Simulation summary

With r²SCAN, we obtain for cubic double perovskite OsMgBa2O6 a maximum local moment m_max of 0.89 μ_B, a saturation magnetization of 0.18 T, a magnitude of the spin polarization at the Fermi level of 100 % and an energy change from FM to the most stable non-FM ordering of 18 meV per magnetic atom.
With r²SCAN, we obtain for Y7Fe14Co8C [Fm-3m] a maximum local moment m_max of 2.95 μ_B, a saturation magnetization of 1.22 T, a magnitude of the spin polarization at the Fermi level of 54 % and an energy change from FM to the most stable non-FM ordering of 192 meV per magnetic atom.
In experiments on Mo2FeRbO8 (P-3), the ordered moment is 3.9 μB (for Fe). Calculations on trigonal Mo2FeRbO8 [P-3m1, trigonal] with r2SCAN+U (remark: the magnetic order is undecided) yield a maximum local moment m_max of 4.05 μ_B, a saturation magnetization of 0.00 T and an energy change from FM to the most stable non-FM ordering of 0.0 meV per magnetic atom.
Calculations on ZnMn4O5 [I-4] with PBE+U yield a maximum local moment m_max of 4.04 μ_B, a saturation magnetization of 0.00 T and an energy change from FM to the most stable non-FM ordering of -111 meV per magnetic atom.
In experiments on Cr2TeO6 (P42/mnm), the ordered moment is 2.45 μB (powder, for Cr, 4.2 K, neutron diffraction). With r2SCAN+rVV10, we obtain for tetragonal Cr2TeO6 [P4_2/mnm, tetragonal] a maximum local moment m_max of 2.35 μ_B, a saturation magnetization of 0.00 T and an energy change from FM to the most stable non-FM ordering of -39 meV per magnetic atom.
Experimentally, Os2Gd (P63/mmc) has a saturation moment per atom of 2.23 μB (MgZn2 type, 0 K). With r²SCAN, we obtain for hexagonal Laves phase Os2Gd a maximum local moment m_max of 7.10 μ_B, a saturation magnetization of 1.43 T, a magnitude of the spin polarization at the Fermi level of 14 % and an energy change from FM to the most stable non-FM ordering of 17 meV per magnetic atom.
Calculations on Rb3NiO3 [Amm2] with r²SCAN yield a maximum local moment m_max of 1.68 μ_B, a saturation magnetization of 0.00 T and an energy change from FM to the most stable non-FM ordering of -7.4 meV per magnetic atom.
With r2SCAN+U, we obtain for tetragonal FeNi2LiO4 [I-4m2, tetragonal] a maximum local moment m_max of 3.91 μ_B, a saturation magnetization of 0.00 T and an energy change from FM to the most stable non-FM ordering of -131 meV per magnetic atom.
Calculations on hexagonal PdNiCo4 [P-6, hexagonal] with r²SCAN yield a maximum local moment m_max of 2.05 μ_B, a saturation magnetization of 1.44 T, a magnitude of the spin polarization at the Fermi level of 62 % and an energy change from FM to the most stable non-FM ordering of 136 meV per magnetic atom.
With GGA-PBE, we obtain for hexagonal InPdGd [P-62m, hexagonal] a maximum local moment m_max of 6.98 μ_B, a saturation magnetization of 0.00 T, a magnitude of the spin polarization at the Fermi level of 0.0 % and an energy change from FM to the most stable non-FM ordering of -5 meV per magnetic atom.
Experimentally, Sr2Fe2O5 (Pnma) has an ordered moment of 4.5 μB (for Fe, 77 K). Calculations on Sr2Fe2O5 [P4/mmm] with r2SCAN+U yield a maximum local moment m_max of 3.71 μ_B, a saturation magnetization of 0.00 T and an energy change from FM to the most stable non-FM ordering of -316 meV per magnetic atom.
With r²SCAN, we obtain for NaCrH4 [P21/c] a maximum local moment m_max of 2.11 μ_B, a saturation magnetization of 0.00 T and an energy change from FM to the most stable non-FM ordering of -120 meV per magnetic atom.
Calculations on tetragonal Al3AuGd [P4/mmm, tetragonal] with r²SCAN (remark: the magnetic order is undecided) yield a maximum local moment m_max of 7.15 μ_B, a saturation magnetization of 0.00 T, a magnitude of the spin polarization at the Fermi level of 2 % and an energy change from FM to the most stable non-FM ordering of -5 meV per magnetic atom.
Calculations on monoclinic TiCr2O5 [C2/c, monoclinic] with r²SCAN yield a maximum local moment m_max of 2.31 μ_B, a saturation magnetization of 0.00 T and an energy change from FM to the most stable non-FM ordering of -36 meV per magnetic atom.
In the lab, MnO (Fm-3m) shows an ordered moment of 4.892 μB (for Mn, bulk). With r2SCAN+U, we obtain for tetragonal MnO [I-4m2, tetragonal] a maximum local moment m_max of 3.99 μ_B, a saturation magnetization of 0.00 T and an energy change from FM to the most stable non-FM ordering of -178.1 meV per magnetic atom.
With r²SCAN, we obtain for CaCo2PtO6 [Cmmm] a maximum local moment m_max of 0.47 μ_B, a saturation magnetization of 0.19 T, a magnitude of the spin polarization at the Fermi level of 91 % and an energy change from FM to the most stable non-FM ordering of 19 meV per magnetic atom.